Q: What does DFT (r2SCAN) give for La4Ga2O9 [P21/c]?
A: The maximum phonon wavenumber is 773 cm⁻¹, the highest Γ-point LO phonon wavenumber is 772 cm⁻¹, the average phonon wavenumber is 299 cm⁻¹, the Θ_D from the first moment of the phonon DOS is 574 K, the maximum phonon gap is 75 cm⁻¹ and the ZPE is 55.6 meV per atom.

Task: estimate the DFT (r2SCAN) result for ilmenite-type ZnSiO3 [R-3].
Answer: shear modulus 77.0 GPa, Young's modulus E 206 GPa, Poisson's ratio (μ) 0.34, theoretical density 5.24 g/cc, bulk modulus (K) 210 GPa and universal anisotropic index 4.2
Experimentally, it has a density of 5.253 g/cm³ (ilmenite, X-ray density, powder X-ray diffraction) and a bulk modulus of 216 GPa (powder, static compression to 12 GPa).

Task: estimate the r2SCAN+rVV10 result for C8H12Cl4FeN6 [P-1].
Answer: average net Bader charge per Fe atom 1.48 e, average net Bader charge per C atom 0.68 e, average net Bader charge per N atom -1.32 e, average net Bader charge per H atom 0.33 e and average net Bader charge per Cl atom -0.73 e

Task: estimate the DFT (r2SCAN) result for interstitial O at the TiSi(101)/Si(001) interface (1.69·10¹⁴ at./cm²) (remark: another sort of site lies lower; an idealized interface; this method failed its lab check).
Answer: interface segregation energy E_seg with respect to bulk Si -0.31 eV, interfacial segregation energy relative to bulk TiSi -1.12 eV, partitioning energy (bulk TiSi minus bulk Si) 0.81 eV and n-SBH shift relative to the undoped interface -0.07 eV

Q: What does r2SCAN with spin–orbit coupling give for PtGeSe4 [C2/m] (remark: The undoped crystal's own electrons and holes change the coefficient by 10 μV/K or more up to 10¹⁸ per cm³ at 600 K and up to 10¹⁹ at 900 K, and the second set's often at heavier doping and lower temperature too. Those values hang on the gap, and on giving electrons and holes the same relaxation time. r2SCAN usually makes a gap too narrow. HSE06 gives these bands a gap of 0.94 eV)?
A: The thermopower of the undoped material at 600 K assuming DOS-proportional scattering is 526 μV/K and the thermopower of the undoped material at 900 K assuming DOS-proportional scattering is 363 μV/K.

Q: What does hybrid DFT (HSE06) give for K2Zn(SeO3)2 [R-3m]?
A: The calculated band gap is 5.96 eV.

Q: What does HSE06 with spin–orbit coupling give for NaCuZrS3 [Cmcm]?
A: The σ/τ at zero doping and T = 900 K is 0.0021 ×10¹⁸ per Ω m s.

Task: estimate the r2SCAN+rVV10 result for PbTe [Pm-3m].
Answer: distance between the nearest lead and tellurium atoms 3.43 angstrom

Task: estimate the DFT (r2SCAN) result for ScRu2GaC [Cmcm].
Answer: electric field gradient V_zz at Sc -1.62 ×10²¹ V/m², electric field gradient asymmetry η at the scandium nucleus 0.18, absolute value of eQV_zz/h at the scandium nucleus 8.64 MHz, highest ν_NQR(Sc) 1.85 MHz, electric field gradient V_zz at Ru -6.22 ×10²¹ V/m² and electric field gradient asymmetry η at the ruthenium nucleus 0.53

Q: What does SCAN0 give for Mg2Cd3S5 [R-3m]?
A: The calculated band gap is 3.05 eV.

Q: What does r2SCAN with spin–orbit coupling give for mobile electrons in Ti3O3N2 [Cmcm]?
A: The maximum PF/τ at room temperature is 11 ×10¹⁰ W/(m K² s), the maximum PF/τ at 600 K is 28 ×10¹⁰ W/(m K² s) and the maximum PF/τ at 900 K is 41 ×10¹⁰ W/(m K² s).

Task: estimate the DFT (r2SCAN) result for BaMgAu2In [I-4m2].
Answer: density of states at the Fermi level with spin-orbit coupling 0.54 per eV per atom

Q: What does r2SCAN-L give for Cs2PbZn2S4 [C2/m] ((001)-plane biaxial strain: +1.6%)?
A: The effective mass of electrons is 0.53 m_0.

Q: What does DFT (r2SCAN) give for CuPtO3 [Cmmm] (remark: elastically unstable)?
A: The elastic constant C11 is 329 GPa, the elastic constant C12 is 145 GPa, the elastic constant C13 is 118 GPa, the elastic constant C22 is 381 GPa, the elastic constant C23 is 166 GPa and the elastic constant C33 is 371 GPa.

Q: What does DFT-PBEsol give for BaSrPtO3 [C2/m]?
A: The min. optical phonon freq. at Γ (imag. as negative) is 74.74 cm⁻¹.

Q: What does DFT (r2SCAN) give for BaSrAg5Al5 [Amm2]?
A: The shear modulus is 33.5 GPa, the Young's modulus E is 85.4 GPa, the Poisson's ratio (μ) is 0.27, the theoretical density is 5.73 g/cc, the bulk modulus (K) is 62.7 GPa and the universal anisotropic index is 0.27.

Task: estimate the DFT (r2SCAN) result for ZrRh2In2 [P-3m1].
Answer: electric field gradient V_zz at Zr 13.7 ×10²¹ V/m², electric field gradient asymmetry η at the zirconium nucleus 0.00, absolute value of eQV_zz/h at the zirconium nucleus 58.2 MHz, highest ν_NQR(Zr) 17.5 MHz, electric field gradient V_zz at Rh -0.30 ×10²¹ V/m² and electric field gradient asymmetry η at the rhodium nucleus 0.00

Q: What does r2SCAN shifted to the HSE06 gap give for chopinite Mg3(PO4)2?
A: The direct optical absorption onset E_onset at 1 μm⁻¹ is 7.72 eV, the calculated onset energy in excess of the band gap E_g is 0.67 eV, the direct optical absorption onset E_onset at 10 μm⁻¹ is 8.63 eV, the direct contribution to the absorption coefficient at 589 nm is 0.00 per μm and the photovoltaic efficiency limit of a 0.5 μm film from direct optical transitions is 0.0 %.

Task: estimate the DFT (r2SCAN) result for Ba2Rh12Si7 [P-6].
Answer: L* (CIELAB colour) 79, CIE 1976 a* coordinate 1, CIELAB b* 3 and CIELAB chroma C* 3

Q: What does r2SCAN with spin–orbit coupling give for mobile electrons in Y3MgAlS7 [P6_3]?
A: The maximum PF/τ at room temperature is 12 ×10¹⁰ W/(m K² s), the maximum PF/τ at 600 K is 16 ×10¹⁰ W/(m K² s) and the maximum PF/τ at 900 K is 18 ×10¹⁰ W/(m K² s).

Q: What does DFT (r2SCAN) give for CaCo2O4 [P2/m]?
A: The calculated band gap is 1.57 eV.

Task: estimate the DFT (r2SCAN) result for Mg2TlIn [R-3m].
Answer: wavelength of the dip in reflectivity 580 nm and R_min at the reflectivity dip 64 %

Q: What does HLE17 give for spinel ZnGa2O4 [Fd-3m] (on the r2SCAN structure)?
A: The calculated lowest direct bandgap is 3.84 eV.

Q: What does the study of adsorption in HSE06+D4 (starting from r2SCAN+rVV10's structures) give for LaSnO (101) [P4/nmm] (slab: large)?
A: The OH adsorption energy (HSE06+D4) is -0.75 eV.